Calculations on lithium niobium oxide (Li3NbO4) (C2/m, monoclinic) with GW (G0W0 from r²SCAN) yield a theoretical minimum direct band gap of 4.395 eV.
With r²SCAN with HSE06 band edges, we obtain for F on S's site in ScInS2 (R-3m) a (+/0) donor level above the valence band of 0.83 eV and a (+/0) donor level below the conduction band of 0.00 eV.
Calculations on the Y-Ag-Al compound Y2AgAl3 (Cm, monoclinic) with r²SCAN (remark: metallic, and in good metals electrons carry most of the heat) yield a ratio of bulk to shear moduli (K/G) of 1.53, a longitudinal wave velocity of 5.63 km s⁻¹, a transverse wave speed cT of 3.32 km s⁻¹, an average sound speed v_avg of 3.68 km s⁻¹, a Debye temperature of 395 K and a minimum phonon thermal conductivity of 0.89 W/(m K).
Calculations on the Mn-Co compound Mn4Co3 (R-3, rhombohedral) with r²SCAN yield a single-crystal elastic constant C11 of 322 GPa, a single-crystal elastic constant C12 of 98.8 GPa, a single-crystal elastic constant C13 of 86.9 GPa, a single-crystal elastic constant C33 of 336 GPa, a single-crystal elastic constant C44 of 94.0 GPa and a single-crystal elastic constant C14 of -13.7 GPa.
Calculations on the Cu-Sn compound Cu3Sn (P63/mmc, hexagonal) (+2% biaxial strain in the (0001) plane) with GGA-PBEsol yield a lowest Γ-point phonon frequency excluding acoustic modes (imaginary reported as negative) of 77.04 cm-1.
With r²SCAN+U, we obtain for barium manganese tantalum oxide (Ba2MnTaO6) (I4/mmm, tetragonal) a high-frequency edge of the phonon DOS of 802 cm-1, a phonon band center of 304 cm-1, a first-moment Debye temperature of 584 K, a maximum phonon gap width Δω_max of 59 cm-1, a zero-point energy (ZPE) of 56.6 meV/atom and a constant-volume specific heat (Cv, 298 K) of 0.335 J/g·K.
Calculations on a (10-10)-oriented surface of titanium tin nitride (Ti6Sn2N) (P-3m1, trigonal) (top layer TiSn, then 2 Ti) with r²SCAN yield a surface energy per unit area of 1.5 J m⁻².
With r²SCAN+rVV10, we obtain for francium zinc bromide (FrZnBr3) (C2/m, monoclinic) a hole mass along an axis tilted 6° from [10−1] of 0.82 m0, a m*h,b of 2.4 m0 and a hole mass along an axis tilted 31° from [101] of 7.0 m0.
With r²SCAN+DMFT at 600 K with a fixed double counting, we obtain for ordered Zr0.25Ti0.75N (Pm-3m, cubic) a share of the density of states projected onto magnetic ions at the poorer gap edge in dynamical mean-field theory (0 if there is no gap or a wide band sets it) of 0.00 %.
Calculations on bismuth copper oxide (BiCu2O4) (I41/a, tetragonal) with r²SCAN yield a theoretical direct band gap of 0.35 eV and a theoretical band-gap energy (incl. SOC) of 0.26 eV.
With r²SCAN, we obtain for the (110) surface of alpha-ZnP2O6 (C2/c) (ending in O over ZnO) a displacement of surface oxygen atoms away from the middle of the slab of 0.09 angstrom.
Calculations on Cr3SCl7 (P3m1, trigonal) with r²SCAN+U+rVV10 yield a total magnetic moment per atom of 0.8 μB per atom.
Calculations on a (001)-oriented surface of Zr-Al compound Zr4Al (I4/m, tetragonal) (6.4 Å film) with r²SCAN yield a DOS within ~0.2 eV of EF of 1.074 states/eV per atom.
Calculations on vanadium chromium gallium nitride (VCrGaN) (P63mc, hexagonal) (double counting: following, bands: pbesol, kelvin: 600) with PBEsol+DMFT at 600 K, paramagnetic yield an energy gap from paramagnetic DMFT of 0.0 eV, a long-time local moment from DMFT of 1.96 Bohr magnetons and an instantaneous local moment (DFT+DMFT) of 2.68 Bohr magnetons.
Calculations on barium platinum fluoride (BaPtF) (R-3m, rhombohedral) with r²SCAN yield a ratio of bulk to shear moduli (K/G) of 2.63, a longitudinal wave velocity of 3.70 km s⁻¹, a transverse wave speed cT of 1.86 km s⁻¹, an average sound speed v_avg of 2.08 km s⁻¹, a Debye temperature of 218 K and a minimum phonon thermal conductivity of 0.51 W/(m K).
Calculations on the Rh-Sn compound RhSn2 (Pnma, orthorhombic) with MACE-MPA-0 (machine-learned potential) yield a bulk elastic modulus of 94 GPa.
With r²SCAN, we obtain for the Ir-Au-In compound Ir3Au2In8 (Cmmm, orthorhombic) a width of the hyperbolic region of 0.00 eV and a mean imaginary dielectric constant ε₂ due to interband transitions at wavelengths of 800 to 2500 nm of 37.
Calculations on elpasolite Cs2NaInCl6 with r²SCAN+rVV10 yield an E_hull of 0.0 meV/atom, an E_coh of 3.37 eV/atom and a theoretical density of 3.57 g/cm3.
Calculations on a (321)-oriented surface of ordered Sn0.2Ge0.8 (I41/a, tetragonal) with r²SCAN+rVV10 yield a surface energy per unit area of 1.1 J m⁻².
With r²SCAN+rVV10, we obtain for sodium calcium plutonium bromide (NaCa2PuBr8) (P2/m, monoclinic) an E_hull of 32 meV/atom, an E_coh of 3.82 eV/atom, a theoretical density of 4.22 g/cm3 and a formation energy per atom including spin-orbit coupling of -2.051 eV/atom.
Calculations on Ta2BP (P63/mmc, hexagonal) with r²SCAN yield an unscreened Drude plasma frequency ħω_p of 3.30 eV, a lowest of the three principal unscreened plasma energies of 3.16 eV, an energy of the lowest-lying plasmon of 21.99 eV, a fraction of incident sunlight absorbed by an opaque specimen of 48 %, a T_lum (film thickness 10 nm) of 26 % and a width of the hyperbolic region of 0.00 eV.
With r²SCAN+rVV10, we obtain for CaSc4Se4I2 (P-3m1, trigonal) a lowest principal plasma energy of 0.35 eV, an intermediate principal plasma energy normalized to the largest of 1, a solar absorptance αs (flat surface) of 55 %, a visible light transmission (VLT) at 200 nm film thickness of 2 %, a plasmonic figure of merit −ε′/ε″ at 555 nm of 0.04 and a reflectivity at 555 nm of 20 %.
With r²SCAN+rVV10, we obtain for amorphous BC:H (55 at.% B, 28 at.% C and 17 at.% H, mass density 2.052 g cm⁻³) (remark: a learned potential made the glass; this method failed its lab check; its conductivities tend to be low) a kAF (T = 100 K) of 0.411 W/(m K), a kAF (T = 150 K) of 0.697 W/(m K), a kAF (T = 200 K) of 0.950 W/(m K), a kAF (T = 250 K) of 1.16 W/(m K), a kAF (T = 400 K) of 1.54 W/(m K) and a kAF (T = 500 K) of 1.68 W/(m K).
Calculations on strontium manganese arsenide (Sr2MnAs2) (Ibam, orthorhombic) with r²SCAN+rVV10 yield an E_hull of 0.0 meV/atom, an E_coh of 3.88 eV/atom and a theoretical density of 4.69 g/cm3.
Calculations on La3SbO3 (C2/m, monoclinic) with r²SCAN yield an n-type DOS effective mass of 2.2 m0, an effective density of states in the conduction band at 300 K of 8.4e+19 per cm³, an energy difference between the first and second conduction bands of 0.02 eV, a hole mass of 0.41 m0, a valence-band density-of-states effective mass of 1.7 m0 and an effective density of states in the valence band at 300 K of 5.4e+19 per cm³.
Calculations on KNiCoCl6 (P312) with r²SCAN+U+rVV10 shifted to the HSE06 gap yield an absorption threshold for vertical transitions at α = 1 μm⁻¹ of 3.33 eV, a theoretical excess of the optical onset over the energy gap of 0.09 eV, an absorption threshold for vertical transitions at α = 10 μm⁻¹ of 3.57 eV, a direct absorption coefficient at 589 nm of 0.00 per μm and an ideal solar conversion efficiency of a 0.5 micron thick PV cell without phonon-assisted absorption of 2.0 %.
Calculations on pyrochlore In2Ge2O7 with r²SCAN yield a cell volume per atom of 10 Å³/atom. When In2Ge2O7 (C2/m) is measured, the volume is 12.73 Å³/atom (300 K, diffraction).
Calculations on potassium scandium molybdenum oxide (KScMo2O8) (P-3m1, trigonal) with HSE yield an ε∞ of 2.97, a n of 1.72, a birefringence δ of 0.062, a below-bandgap Fresnel reflectance of 0.071 and an αe of 19.7 Å³ per formula unit.
Calculations on ZnGaSn (F-43m) with r²SCAN yield a N(EF) including spin-orbit coupling of 0.36 per eV per atom.
With r²SCAN, we obtain for K2CoPt2S4 (C2/m) a Vzz(K) of -1.54 ×10²¹ V/m², an asymmetry parameter of the electric field gradient at K of 0.81, an abs(CQ) for K of 2.24 MHz, a highest zero-field quadrupole resonance frequency of the K nuclei of 1.24 MHz, a Vzz(Co) of 10.2 ×10²¹ V/m² and an asymmetry parameter of the electric field gradient at Co of 0.55.
Calculations on amorphous Si65Al23Ba12 oxynitride with 19% N with r²SCAN+rVV10 (remark: a learned potential made the glass) yield a harmonic specific heat at 500 K of 0.791 J/g·K and a harmonic specific heat at 600 K of 0.840 J/g·K.
Calculations on the Sr-Ga-Sn compound Sr3Ga2Sn3 (Cmcm, orthorhombic) with HSE yield a theoretical band-gap energy (incl. SOC) of 0.00 eV.